DFT results

Ca4Ir0.5Pd0.5O6 (R-3c), random alloy; DFT (r2SCAN); avg. NN spacing (Ir–O): 2.03 angstrom; avg. NN spacing (Pd–O): 2.02 angstrom
ordered Hf₀.₅Zr₁.₅N (P3̄m1, trigonal); DFT (r2SCAN); ρλ product along the least favorable axis: 18.3 ×10⁻¹⁶ Ω m²; charge-current spin polarization P_j: 5 %
CoNi₄Pd₃ (I4/mmm, tetragonal); DFT (r2SCAN); net magnetic moment μ: 0.8 μB/atom
Hf(P₂S₆)₂ (I4₁/a, tetragonal); DFT (r2SCAN); formation energy from the elements: -0.5 eV atom⁻¹
α-Al₂O₃, vacancy–H defect pair (Vac_Al–Hᵢ); hybrid DFT (HSE06) (remark: the host may rearrange around v_Al–H_i(+1); v_Al can rearrange into a lower defect); pairing energy (Vac_Al× + Hᵢ• → (Vac_Al-Hᵢ)•, > 0 is attractive): 1.86 eV
SrIn₂P₂ (R3̄m, rhombohedral), using the CaIn₂P₂ cell parameters; DFT-PBEsol; lowest optical phonon frequency at Γ (imaginary shown as negative): 63.52 cm^-1
ZnCu₇ (Fm3̄m, cubic); MACE-MPA-0 (machine-learned potential); incompressibility: 124 GPa
Ta₂Ru₅ZnB₂ (P4/mbm, tetragonal); DFT (r2SCAN); imaginary part of the interband dielectric function at 0.5 eV: 35; imaginary part of the interband dielectric function at 0.75 eV: 18; imaginary part of the interband dielectric function at 1 eV: 19; imaginary part of the interband dielectric function at 1.25 eV: 20; imaginary part of the interband dielectric function at 1.5 eV: 22; imaginary part of the interband dielectric function at 2 eV: 25
Li₉Mg₃Zn₂ (Immm, orthorhombic); r²SCAN+rVV10; net magnetic moment μ: 0.0 μB/atom
MnPtAl (P63/mmc); PBEsol+DMFT at 600 K with a fixed double counting; percentage of magnetic-ion-derived states at the poorer edge of the DMFT gap E_g, reported as 0 if E_g is zero or set by a wide band: 0.00 %; mean long-time local moment on manganese in dynamical mean-field theory: 3.64 Bohr magnetons
Pb₂ZrTiO₆ (R3m, rhombohedral), interstitial Ta, optimal growth conditions for forming the defect; r²SCAN with HSE06 band edges; formation energy in the +4 charge state with the Fermi level at the valence band maximum: -4.42 eV
Hf₆IrN (P1̄, triclinic); DFT (r2SCAN); bandgap calculated with spin–orbit coupling (SOC): 0.00 eV
Na₃SbSe₃ (P2₁3, cubic); r²SCAN+rVV10; vib. free energy (50 K): 22 meV per atom; vib. free energy (100 K): 16 meV per atom; vib. free energy (200 K): -10 meV per atom; vib. free energy (298 K): -48 meV per atom; vib. free energy (600 K): -207 meV per atom; vib. free energy (1000 K): -478 meV per atom
Fm-3m LaS(100) on I41/a HfGeO4(001); r²SCAN+rVV10; shortest interfacial contact distance: 2.19 angstrom; interfacial dipole: -1.90 eV
MgIn₂S₄ (P4₁22, tetragonal); r²SCAN shifted to the HSE06 gap; theoretical absorption onset energy minus bandgap: 0.22 eV; photon energy at which the direct absorption coefficient reaches 10 μm⁻¹: 3.38 eV; 589 nm absorption coefficient due to k-conserving transitions: 0.00 per μm; limiting efficiency of a 0.5-micrometre-thick solar cell based on the direct absorption spectrum: 15.2 %
film of cubic NiMnSb(110) on tetragonal CdSnAs₂(110); r²SCAN+rVV10 (remark: this method failed a lab check: work of separation); ideal work of separation (W_sep): 1.75 J/m²
RbCdClBr₂ (P2₁/m, monoclinic); DFT (LDA) (remark: doubtful: it includes the strain energy of another functional's geometry); formation energy from the elements: -1.5 eV atom⁻¹
MgSnTeO6 (P321), at 300 K; DFT (r2SCAN); lattice thermal conductivity: 8.5 W/mK; isotopically pure lattice thermal conductivity: 8.7 W/mK; lattice thermal conductivity κ_L for 100 nm grains: 4.6 W/mK; thermal diffusivity of the lattice: 3.3 mm²/s; isochoric volumetric heat capacity: 2.59 MJ/(m³ K); C_v-weighted anharmonic phonon linewidth as % of frequency: 1.1
ZrSe3 (P21/m); r²SCAN+rVV10; V/N: 24 Å³/atom [measured: volume 23.89 Å³/atom (diffraction)]
C₅H₁₂BaCl₂O₁₁P₂ (C2/m, monoclinic); hybrid DFT (HSE06); theoretical bandgap in the monolayer limit: 6.00 eV
Zr₃TaFe₄ (P4/mmm, tetragonal); DFT (r2SCAN); elastic shear modulus: 61.4 GPa; Young's modulus: 162 GPa; Poisson's ratio ν: 0.32; density: 9.00 g/cc; bulk modulus B: 152 GPa; universal elastic anisotropy (A_U): 0.79
SrB₅O₇F₃ (Cmc2₁, orthorhombic); r²SCAN shifted to the HSE06 gap; n(0): 1.51; high-frequency dielectric constant: 2.29; real refractive index (589 nm): 1.52; birefringence Δn at long wavelengths: 0.059; Δn(589 nm): 0.060; Abbe number (ν_d): 100
SrMnHf2N4 (Cmcm); DFT (r2SCAN); density of electronic states at ε_F: 0.086 per eV per atom
rhombohedral BiAlO₃; r²SCAN+rVV10; formation energy from the elements: -2.3 eV atom⁻¹